## SmRu2 (cubic Laves phase, MgCu2 type, Fd-3m, Z = 8)
Lab-measured results
unit cell volume: 435.5 Å³, or 18.15 Å³ per atom

## H2C4BrNO3 (P21212, 88 atoms per cell, 293 K, diffraction)
Lab-measured results
unit cell volume: 1147 Å³, or 13.03 Å³ per atom

## (NH4)H2PO4 (biphosphammite, I-42d, 48 atoms per cell)
Lab-measured results
unit cell volume: 425.7 Å³, or 8.87 Å³ per atom

## Cs2NaTmCl6 (Fm-3m, 40 atoms per cell, X-ray powder diffraction)
Lab-measured results
unit cell volume: 1220 Å³, or 30.51 Å³ per atom

## PbSe (halite, Fm-3m, Z = 4, 298 K)
Lab-measured results
unit cell volume: 229.7 Å³, or 28.71 Å³ per atom

## NbGe2 (CrSi2 type, P6222, 9 atoms per cell)
Lab-measured results
unit cell volume: 144.9 Å³, or 16.11 Å³ per atom

## Mn2SiH4O6 (Pca21, Z = 4, diffraction)
Lab-measured results
unit cell volume: 488.5 Å³, or 9.39 Å³ per atom

## ZrRuP (P-62m, Z = 3, powder X-ray diffraction)
Lab-measured results
unit cell volume: 136.5 Å³, or 15.17 Å³ per atom

## RbAsO2 (Pbcm, 16 atoms per cell, crystal structure determination)
Lab-measured results
unit cell volume: 306.1 Å³, or 19.13 Å³ per atom

## Sr2Ti6O13 (C2/m, Z = 2, diffraction)
Lab-measured results
unit cell volume: 520 Å³, or 12.38 Å³ per atom

## Ti(Bi3O5)4 (I23, 66 atoms per cell, polycrystal, 295 K, X-ray diffraction)
Lab-measured results
unit cell volume: 1052 Å³, or 15.95 Å³ per atom

## ZnS (6H, P63mc, Z = 6)
Lab-measured results
unit cell volume: 235.3 Å³, or 19.61 Å³ per atom